Simulation summary

With r²SCAN, we obtain for Zr₄AsP₃ (space group R3̄m) an abs. cross section per particle volume (small sphere in water, 400–700 nm) of 19 μm²/μm³ and an abs. cross section per particle volume (small sphere in water, 700–1350 nm) of 7.2 μm²/μm³.
Calculations on MnPS₃ (manganese phosphorus trisulfide) (space group P2₁/c) with r²SCAN yield a calculated lowest direct bandgap of 2.30 eV. Experiment gives MnPS3 (C2/m) a band gap of 3.0 eV.
Calculations on Ga2GeTe (space group I-42d) with HSE yield a mean atomic volume of 27 Å³ per atom.
With r²SCAN+U+rVV10, we obtain for MnCs₂I₄ (space group P2₁/m) a ⟨q_Bader⟩(Cs) of 0.83 e, a ⟨q_Bader⟩(Mn) of 1.14 e and a ⟨q_Bader⟩(I) of -0.70 e.
With r²SCAN+rVV10 shifted to the HSE06 gap, we obtain for ZnK₃Br₅ (space group I4/mcm) a photon energy at which the direct absorption coefficient reaches 1 μm⁻¹ of 4.96 eV, a calculated E_onset − Eg of 0.25 eV, a photon energy at which the direct absorption coefficient reaches 10 μm⁻¹ of 5.69 eV, a linear absorption coefficient (direct transitions, 589 nm) of 0.00 per μm and a photovoltaic efficiency limit of a 0.5 μm film from direct optical transitions of 0.0 %.
Calculations on Ag6NiF8 (space group R-3) with HSE yield a maximum absolute local magnetic moment on Ni (atomic-sphere integration) of 1.75 μ_B.
Calculations on LiBTeO₅ (space group P2₁/c) with r²SCAN yield a mean atomic volume of 10 Å³ per atom.
Calculations on Sn₅RhSr (space group P4/mmm) with r²SCAN yield a mean atomic volume of 25 Å³ per atom.
Calculations on Cu₂GeTe₃ (copper germanium telluride) (space group Cc) with r²SCAN+rVV10 yield an elastic stiffness constant C44 of 20.5 GPa, an elastic stiffness constant C55 of 22.1 GPa, an elastic stiffness constant C66 of 30.3 GPa, an elastic stiffness constant C15 of 8.9 GPa, an elastic stiffness constant C25 of -8.6 GPa and an elastic stiffness constant C35 of 0.8 GPa.
Calculations on NiLaSi₂ (space group Cmcm) with r²SCAN yield a La RMS displacement per axis at 0 K of 0.033 Å, a Ni RMS displacement per axis at 0 K of 0.042 Å and a Si RMS displacement per axis at 0 K of 0.051 Å.
With r²SCAN+rVV10, we obtain for C12H14N2O4Zn (space group P-1) a mean atomic volume of 9 Å³ per atom.
Calculations on As substituting for Se (site 2 of 3) in Pt₅Se₆Te₄ (space group P1̄) (1/12 substitution) with PET-OMat-S (machine-learned potential) (remark: doubtful: it includes the strain energy of another functional's geometry) yield a substitution energy E_sub of 0.3 eV.